DFT results

MgHfPtZn (space group No. 216) (at p = 10 GPa) was studied in GGA-PBEsol, where its mean atomic volume equals 15.6 Å³/atom. Within rev-vdW-DF2, alpha-SnSe (space group Pnma) (-1.5% uniaxial strain along [001]) is found to have a mean atomic volume of 27.2 Å³/atom. In the lab, unstrained SnSe (Fm-3m) shows a volume of 27.27 Å³/atom (diffraction).